- BeAu2SiTe4 (space group I-4): r2SCAN+rVV10 atomic volume 27.0 Å^3/atom
- Bi$_{6}$O$_{8}$S (space group R$\bar{3}$): r2SCANh atomic volume 18.8 Å^3/atom
- C$_{6}$H$_{10}$Cl$_{4}$N$_{4}$Ni (space group P$\bar{1}$): r2SCAN+D3(BJ) atomic volume 11.9 Å^3/atom
- In$_{2}$Pd$_{4}$Mg$_{3}$ (space group P$\bar{3}$m1): r²SCAN atomic volume 17.0 Å^3/atom
- rhombohedral Al4C3 (space group R-3m), -1.2% uniaxial strain along [11-20]: PET-OMAD-S (machine-learned potential) atomic volume 11.4 Å^3/atom [measured: unstrained Al4C3 (R-3m): volume 11.42 Å³/atom (diffraction)]
- low-temperature lawsonite CaAl$_{2}$Si$_{2}$O$_{7}$(OH)$_{2}$·H$_{2}$O (space group Pna2$_{1}$): r²SCAN atomic volume 8.8 Å^3/atom [measured: volume 8.84 Å³/atom (110 K, diffraction)]
- Cu2Ga2STe3 (space group C2), +1% biaxial strain in the (001) plane: r2SCAN+SOC atomic volume 25.2 Å^3/atom
- Ga$_{3}$Au$_{3}$SSe$_{5}$ (space group Cm): r2SCAN+D3(BJ) atomic volume 24.4 Å^3/atom